DFT results

crystal & symmetry & system & theory & remark & result & observed \\
\hline
Ca2MgSi2O7 & P21/c & - & r2SCAN shifted to the HSE06 gap & - & photon energy at which the direct absorption coefficient reaches 1 μm⁻¹ 6.97 eV; computed energy difference ΔE (absorption onset minus band gap) 0.46 eV; photon energy at which the direct absorption coefficient reaches 10 μm⁻¹ 7.81 eV; optical absorption coefficient for vertical transitions at a wavelength of 589 nm 0.00 per μm; ideal solar cell efficiency η (thickness L = 0.5 μm, direct absorption) 0.0 % & - \\
Pb5STe4 & R-3m & - & r2SCAN & doubtful & electron band mass 0.15 mₑ & - \\
Sn3(PO4)2 & C2/c & - & r2SCAN shifted to the HSE06 gap & - & b-axis refractive index at 589 nm 1.92; refractive index at 589 nm in a direction 16° from the a axis 1.95; principal refractive index at 589 nm (axis inclined 45° to c) 1.97 & - \\
Ra$_{3}$In$_{2}$MoO$_{9}$ & #164 & - & r2SCAN & - & ΔE$_{hull}$ 0.0 meV/atom; cohesive energy 5.15 eV per atom; density 8.51 g/cm^3; DFT+SOC formation energy -2.453 eV per atom & - \\
YbCrSb$_{3}$ & #57 & - & r2SCAN & - & mean atomic volume 24.4 Å^3/atom & volume = 23.88 Å³/atom (295 K, diffraction) \\
YbO & #225 & - & HSE06 & - & computed direct gap E$_{g}$^dir 0.75 eV & YbO (Fm-3m): band gap = 0.25 eV (film, optical absorption) \\
Ni7AlAs2 & I4/mmm & - & r2SCAN & - & bulk elastic modulus 181 GPa & - \\
orthorhombic Sr$_{3}$As$_{4}$(110)/cubic BaZrO$_{3}$(100) interface & - & - & r2SCAN+rVV10 with HSE06 band edges & - & barrier height for holes going from Sr$_{3}$As$_{4}$ to BaZrO$_{3}$ 2.94 eV; barrier height for electrons going from BaZrO$_{3}$ to Sr$_{3}$As$_{4}$ -0.612 eV & - \\
Ti2SbP & P63/mmc & - & r2SCAN & - & worst-axis resistivity scaling figure of merit ρ$_{0}$ × λ 36.2 ×10⁻¹⁶ Ω m² & - \\
cubic ZnS(110)/cubic RuTe$_{2}$(110) & - & - & r2SCAN+rVV10 & - & ideal work of separation (W$_{sep}$) 0.676 J m-2; minimum distance across the interface d$_{min}$ 2.52 Å; interfacial dipole 0.518 eV & - \\
La$_{6}$NiIr$_{2}$Pt & #146 & - & r2SCAN & - & DOS at E$_{F}$ with SOC 0.73 per eV per atom; E$_{coh}$ (SOC) 5.20 eV per atom & - \\
CaRhN & P4/mmm & F substituting for N, 1 in 8 & SevenNet-l3i5 (machine-learned potential) & - & energy of substitution -2.00 eV & - \\
Pd$_{4}$Zn$_{2}$GaSn & #123 & - & r2SCAN & - & bulk elastic modulus 152 GPa & - \\
FeRhMnAl & #107 & random alloy & r2SCAN & - & enthalpy of formation -0.43 eV per atom & - \\
stronalsite (Na$_{2}$SrAl$_{4}$Si$_{4}$O$_{16}$) & - & - & r2SCAN & - & mean atomic volume 12.9 Å^3/atom & volume = 12.84 Å³/atom (diffraction) \\
NaInP$_{2}$O$_{7}$ & #5 & - & r2SCAN & - & conduction-band density-of-states effective mass 0.47 mₑ; CB effective density of states at 300 K 8.2e+18 per cm³; energy separation to the next conduction band 3.88 eV; effective mass of holes 3.6 mₑ; density of states effective mass of holes 4.3 mₑ; N$_{V}$ (300 K) 2.2e+20 per cm³ & - \\